Simulation summary

Task: estimate the r²SCAN result for Sr3(PO4)2 (Cmce, No. 64).
Answer: electron mass (along a) 0.49 m_e, electron mass (along c) 0.52 m_e and electron mass (along b) 0.52 m_e

Q: What does HSE give for TlNiSbCl6 (P312, No. 149)?
A: The sizes of the largest moments within atomic spheres (Ni) is 1.70 μB.

Q: What does r²SCAN+D4 give for Ga2AsSb (Cm, No. 8) (uniaxially strained by -1.5% along [100])?
A: The calculated smallest direct gap is 0.585 eV.
In experiments on unstrained GaAs0.5Sb0.5 (alloy, F-43m), the band gap is 0.81 eV.

Task: estimate the r²SCAN result for In5Al3As2Sb6 (Pm).
Answer: lattice constant a 8.965 Å, lattice constant b 4.451 Å and lattice constant c 12.48 Å

Q: What does PBE+D3 give for V2GeC (P63/mmc)?
A: The volume is 11.5 Å³/atom.

Q: What does rMS-RPBEl give for Cu3Sn(1 1 1) surface (Pm-3m, No. 221) (film 6.6 angstroms in thickness) (remark: doubtful: it includes the strain energy of another functional's geometry)?
A: The surface energy is 0.75 J/m2.

Task: estimate the AM05 result for PdPtZn10 (C2/m).
Answer: density of states within about 0.4 eV of the Fermi level 0.246 states/eV per atom

Task: estimate the r²SCAN result for Ba5Ag2Au5 (C2/m).
Answer: states at Fermi level with spin-orbit coupling 0.48 per eV per atom

Task: estimate the HSE result for SiO2 (I41/amd, No. 141) (uniaxially strained by -1% along [100]).
Answer: calculated smallest direct gap 7.496 eV
Measurements on unstrained SiO2 (P42/mnm) find an optical gap of 8.75 eV (single crystal, 290 K, optical absorption threshold).

Q: What does mBEEF give for A15 V3Pt (Pm-3n)?
A: The density of states within about 0.2 eV of the Fermi level is 1.343 states/eV per atom.

Task: estimate the r²SCAN shifted to the HSE06 gap result for BaZn3(BO3)2F2 (P-3).
Answer: refractive index at 589 nm (across c) 1.74 and refractive index at 589 nm (along c) 1.68

Task: estimate the DFT-LDA result for C8H10FNO (P-1, No. 2).
Answer: electron effective mass 3.44 m_e

Q: What does HSE06+SOC give for electrons in TiSnGeO6 (P-31c)?
A: The Seebeck coefficient at 900 K (doping 1e+18 per cm³) is -687 μV/K, the Seebeck coefficient at 900 K (doping 1e+19 per cm³) is -489 μV/K, the Seebeck coefficient at 900 K (doping 1e+20 per cm³) is -294 μV/K and the Seebeck coefficient at 900 K (doping 1e+21 per cm³) is -123 μV/K.

Task: estimate the HSE result for B11 ZrAg (P4/nmm).
Answer: formation energy -0.12 eV/atom

Q: What does GGA-PBEsol give for YFe2SiC (Cmcm, No. 63)?
A: The density is 6.29 g/cm³, the energy above competing phases is -27 meV/atom and the states at Fermi level is 0.78 per eV per atom.

Task: estimate the DFT-LDA result for Cd3AlB8 (P6/mmm, No. 191).
Answer: volume 10.0 Å³/atom